Crystal & Space group & System & Theory & Remark & Result & expt. \\
\hline
orthorhombic BeCrVO$_{4}$ & Pnma & - & r²SCAN & - & crystallographic density D$_{x}$ 4.54 g/cm³; E$_{compound}$ − E$_{competing}$ phases 9 meV/atom; cohesive energy of the solid 5.99 eV/atom & - \\
tetragonal CsAuI$_{3}$ & I4/mmm & (100) plane strained biaxially by +2.4%, remaining dimensions unchanged & MACE-MPA-0+D3(BJ) (machine-learned potential) & - & strain-induced change in total energy 3.662 meV/atom; average in-plane stress (σ$_{xx}$ + σ$_{yy}$)/2 (tensile > 0) 0.557 GPa & - \\
hexagonal LiNiN & P$\bar{6}$m2 & - & r2SCAN+rVV10 & - & crystallographic density D$_{x}$ 3.55 g/cm³; cohesive energy of the solid 3.85 eV/atom & - \\
BSCl & P21/c & - & r2SCAN+rVV10 & - & maximum phonon frequency ω$_{max}$ at the Gamma point (no NAC) 807 1/cm; frequency of the most intense Raman mode in the 120–400 cm⁻¹ range 371 1/cm; Raman scattering efficiency of the strongest peak in the 120–400 cm⁻¹ range 188.9 10⁻⁹ per cm and steradian; differential Raman cross-section per unit volume summed over all non-LO lines between 120 and 400 cm⁻¹ 404.3 10⁻⁹ per cm and steradian; area of the dominant Raman band in the 120–400 cm⁻¹ window normalised to the whole-spectrum area 21 % & - \\
cubic Mn$_{3}$AlC & Pm$\bar{3}$m & - & r²SCAN & - & crystallographic density D$_{x}$ 5.46 g/cm³; E$_{compound}$ − E$_{competing}$ phases -8 meV/atom; cohesive energy of the solid 4.36 eV/atom; electronic density of states at the Fermi level N(E$_{F}$) 0.52 per eV per atom & - \\
BiTeI & P3m1 & - & r2SCAN+D4 & - & crystallographic density D$_{x}$ 6.57 g/cm³; E$_{compound}$ − E$_{competing}$ phases -31 meV/atom & density 6.91 g/cm³ \\
orthorhombic TbCoSn$_{2}$ & Cmcm & - & r²SCAN & 4f moments left out & net magnetization 0.0 μ_B/atom & - \\
clinopyroxene-type lithium metavanadate & - & - & r²SCAN & - & crystallographic density D$_{x}$ 3.03 g/cm³; E$_{compound}$ − E$_{competing}$ phases -4 meV/atom; cohesive energy of the solid 5.48 eV/atom & density 3.005 g/cm³ (single crystal, Archimedes) \\
triclinic La$_{2}$Cd$_{3}$Sn$_{3}$O$_{12}$ & P$\bar{1}$ & - & DD-r2SCANH with spin-orbit coupling & - & E$_{g}$^dir − E$_{g}$ (DD-r2SCANH) 0.00 eV & - \\
tetragonal KTlAl$_{2}$Te$_{4}$ & I$\bar{4}$ & - & r²SCAN & - & net magnetization 0.0 μ_B/atom & - \\
α-Sn & Fd-3m & -0.8% uniaxial strain along [110] & PBEsol & - & bulk modulus B$_{0}$ 43 GPa & unstrained Sn (diamond cubic (alpha), Fd-3m): bulk modulus 43 GPa \\
anti-K2NiF4-type Ca$_{4}$As$_{2}$O & - & - & HSE06 & - & theoretical minimum direct energy gap 2.20 eV & - \\
orthorhombic ordered WS$_{0.5}$Se$_{1.5}$ & Pmn2$_{1}$ & 2D sheet, 2L & r2SCAN+D3(BJ) & - & energy of cleavage 0.5 J m⁻² & - \\
hexagonal CsTiBr$_{3}$ & P6$_{3}$/mmc & - & PBEsol & doubtful & spin polarization P close to the Fermi level 80.09 %; largest atomic spin magnetic moment 1.052 μB & - \\
cubic gallium(III) arsenide & F$\bar{4}$3m & constrained to the GaP lattice & PBEsol & - & electron effective mass m* 0.06 m_0 & unstrained GaAs (zincblende, F-43m): electron mass 0.068 m_e \\
tetragonal BaAl$_{2}$Te$_{4}$ & P4/nbm & - & r2SCAN+rVV10 & - & ΔH$_{f}$ -1.1 eV/atom & - \\
tetragonal Ru$_{3}$Mo & P4/mmm & constrained to the W$_{3}$Mo lattice & PBEsol & doubtful & avg. Fermi velocity v$_{F}$ 2.616 10⁵ m/s & - \\
tetragonal HfNb$_{3}$O$_{8}$ & P$\bar{4}$m2 & at 12 gigapascals & PBE & - & DOS near E$_{F}$ (about ±0.4 eV) 0.163 states/eV per atom & - \\
tetragonal Sr$_{2}$ZnAs$_{2}$ & I4/mmm & - & WC & - & hole effective mass (harmonic mean over directions) 0.360 m_0 & - \\
cubic ordered Sr$_{0.25}$Ca$_{0.75}$S & Pm$\bar{3}$m & - & PBEsol & - & crystallographic density D$_{x}$ 2.958 g/cm³; mean distance to the closest neighbouring atom 2.868 Å; a-axis length 5.735 Å; mean Ca–neighbor distance (6 nearest neighbors) 2.868 Å; mean Sr–neighbor distance (6 nearest neighbors) 2.868 Å & - \\
monoclinic LiAl$_{2}$SbN$_{4}$ & Pc & - & r2SCAN+rVV10 & - & crystallographic density D$_{x}$ 4.31 g/cm³; E$_{compound}$ − E$_{competing}$ phases 78 meV/atom; cohesive energy of the solid 4.78 eV/atom & - \\
orthorhombic lead aluminate & Amm2 & - & PBE & - & net magnetization 0.0 μ_B/atom & - \\
ZrNi2Si2 & I4/mmm & - & PBEsol & - & ρ$_{el}$-ph (T = 300 K, lowest-resistivity direction) 8.51 uOhm cm; resistivity anisotropy ρ$_{max}$/ρ$_{min}$ 1.79; Ziman resistivity ρ$_{e}$-ph at T = 77 K 1.55 uOhm cm; phonon-limited temperature coefficient of resistivity α (300 K) 0.382 % per K; Drude scattering time τ at 300 K 14.7 fs; ħω_p (PBEsol) 5.26 eV & - \\
tetragonal ordered Cs$_{0.8}$Rb$_{0.2}$I & I4/m & - & r²SCAN & - & crystallographic density D$_{x}$ 3.62 g/cm³; E$_{compound}$ − E$_{competing}$ phases 7 meV/atom; cohesive energy of the solid 2.74 eV/atom & - \\